{"formula": "Ti2Ge3O10", "sg": "P-421m", "xc": "DFT-r2SCAN", "volume [Å³/atom]": 9.8}
{"formula": "WS3", "sg": "P21/m", "xc": "r2SCAN+rVV10", "volume [Å³/atom]": 19.7}
{"formula": "WMoSe2S2", "sg": "P3m1", "xc": "rev-vdW-DF2", "volume [Å³/atom]": 19.1}
{"formula": "Na2Sc2Sb2O", "sg": "I4/mmm", "xc": "r2SCAN+rVV10", "volume [Å³/atom]": 20.3}
{"formula": "ReSTe", "sg": "F-43m", "xc": "DFT (LDA)", "volume [Å³/atom]": 20.7, "measured": "volume 21.19 Å³/atom (diffraction)"}
{"formula": "Na4MgMo3O12", "sg": "Ia-3", "xc": "DFT-r2SCAN", "volume [Å³/atom]": 13.5}
{"formula": "MnTiCl5", "sg": "I41/a", "xc": "r2SCAN+U", "volume [Å³/atom]": 25.4}
{"formula": "Na2PtBr6", "sg": "P-3", "xc": "r2SCAN+rVV10", "volume [Å³/atom]": 29.6}
{"formula": "Cu2IBr", "sg": "Pnma", "xc": "r2SCAN+D4", "volume [Å³/atom]": 24.4}
{"formula": "K", "sg": "Im-3m", "xc": "DFT (LDA)", "volume [Å³/atom]": 61.5, "measured": "volume 71.77 Å³/atom (66 K, diffraction)"}
{"formula": "Li2SO4·H2O", "sg": "P21", "xc": "DFT-r2SCAN", "volume [Å³/atom]": 10.2, "measured": "volume 10.33 Å³/atom (diffraction)"}
{"formula": "LaMg2Pd", "sg": "Cmcm", "xc": "r2SCAN+rVV10", "volume [Å³/atom]": 23.5}
{"formula": "Li", "sg": "Fm-3m", "xc": "DFT-PBEsol", "volume [Å³/atom]": 20.2, "measured": "volume 21.35 Å³/atom (diffraction)"}
{"formula": "hexagonal InN", "case": "P = 10 GPa", "xc": "r2SCAN+D3(BJ)", "volume [Å³/atom]": 14.6, "measured": "InN (P63mc) at ambient pressure: volume 15.39 Å³/atom (diffraction)"}
{"formula": "Tl2OsBr6", "sg": "I4/m", "xc": "DFT-r2SCAN", "volume [Å³/atom]": 30.8}
{"formula": "Hf2NiAs2", "sg": "P63/mmc", "xc": "DFT-r2SCAN", "volume [Å³/atom]": 17.0}
{"formula": "Sr2PdH4", "sg": "Cmc21", "xc": "DFT-r2SCAN", "volume [Å³/atom]": 15.7}
{"formula": "Ba(SeH)2", "sg": "P-1", "xc": "r2SCAN+rVV10", "volume [Å³/atom]": 25.5}
{"formula": "MgZnTe2", "sg": "P-4m2", "xc": "PBE+D3", "volume [Å³/atom]": 31.3}
{"formula": "CsScO2", "sg": "P63/mmc", "xc": "DFT-r2SCAN", "volume [Å³/atom]": 16.1}
{"formula": "PdTeSe", "sg": "P3m1", "xc": "DFT-r2SCAN", "volume [Å³/atom]": 22.5}
{"formula": "diamond cubic Si", "sg": "Fd-3m", "xc": "MACE-MPA-0 (machine-learned potential)", "volume [Å³/atom]": 20.4, "measured": "volume 20.02 Å³/atom (diffraction)"}
{"formula": "CdIrTe2Cl", "sg": "Pca21", "xc": "r2SCAN+rVV10", "volume [Å³/atom]": 23.8}
{"formula": "Fe3CrO6", "sg": "R32", "xc": "r2SCAN+U", "volume [Å³/atom]": 10.1}